Computed values

Ba3SrB24 (P4/mmm) | DFT-r2SCAN | threshold photon energy ħω_ib for interband absorption: 1.87 eV | solar absorptance at zero transmittance: 72 % | T$_{lum}$ (film thickness 10 nm): 56 % | width of the energy range where the principal components of Re ε differ in sign: 0.00 eV | average interband ε₂ between 800 and 2500 nm: 0.04
Cu$_{2}$Ag$_{6}$In (Immm) | MACE-MPA-0 (machine-learned potential) | ΔE$_{f}$: 0.0 eV per atom
orthorhombic WP, under uniaxial strain of +1.5% in the [010] direction | DFT-r2SCAN | V/N: 15 Å3/atom; vs expt.: unstrained WP (Pnma): volume 14.39 Å³/atom (diffraction)
AuAgAl$_{2}$ (P4/mmm) | HSEsol | electronic DOS in a window of about ±0.2 eV centered on the Fermi energy: 0.238 states/eV per atom